HSE06 run on ZnYb2Se4 [#227] finished: max abs(m) in Yb atomic spheres = 0.97 μB
HSE06 run on AmCr2LaO6 [#26] finished: max abs(m) in Am atomic spheres = 5.46 μB, max abs(m) in Cr atomic spheres = 2.40 μB
HSE06 run on PdAgRb2F6 [#225] finished: max abs(m) in Pd atomic spheres = 0.95 μB, max abs(m) in Ag atomic spheres = 0.19 μB
HSE06 run on FrMnInF6 [Imma] finished: max abs(m) in Mn atomic spheres = 4.21 μB
HSE06 run on Ta7P16O56 [#2] finished: max abs(m) in Ta atomic spheres = 0.41 μB
HSE06 run on CuNa4O3 [#9] finished: max abs(m) in Cu atomic spheres = 0.65 μB, max abs(m) in O atomic spheres = 0.11 μB
HSE06 run on iron(III) borate (FeBO3) [#194] finished: max abs(m) in Fe atomic spheres = 4.08 μB; vs experimental value: FeBO3 (R-3c): ordered moment = 4.7 μB (for Fe, 77 K)
HSE06 run on MoZrO4 [#141] finished: max abs(m) in Mo atomic spheres = 1.29 μB
HSE06 run on Rh2GaO6 [#136] finished: max abs(m) in Rh atomic spheres = 0.67 μB, max abs(m) in O atomic spheres = 0.24 μB
HSE06 run on Cu6Cs7F19 [#14] finished: max abs(m) in Cu atomic spheres = 0.81 μB
HSE06 run on ReRbCsO4 [#82] finished: max abs(m) in Re atomic spheres = 0.29 μB
HSE06 run on Fe2OF3 [#63] finished: max abs(m) in Fe atomic spheres = 4.01 μB, max abs(m) in O atomic spheres = 0.21 μB
HSE06 run on VCaO2 [#166] finished: max abs(m) in V atomic spheres = 2.22 μB
HSE06 run on nickel(II) chromite (NiCr2O4) [#141] finished: max abs(m) in Cr atomic spheres = 2.47 μB, max abs(m) in Ni atomic spheres = 1.67 μB; vs experimental value: NiCr2O4 (Fddd): ordered moment = 1.49 μB (for Cr, 2 K, neutron powder diffraction), ordered moment = 1.83 μB (for Ni, 2 K, neutron powder diffraction)
HSE06 run on Ra2MnUO6 [Fm-3m] finished: max abs(m) in Mn atomic spheres = 4.25 μB, max abs(m) in U atomic spheres = 0.15 μB
HSE06 run on LiAg2IrCl8 [P2/m] finished: max abs(m) in Ag atomic spheres = 0.32 μB, max abs(m) in Ir atomic spheres = 0.24 μB, max abs(m) in Cl atomic spheres = 0.23 μB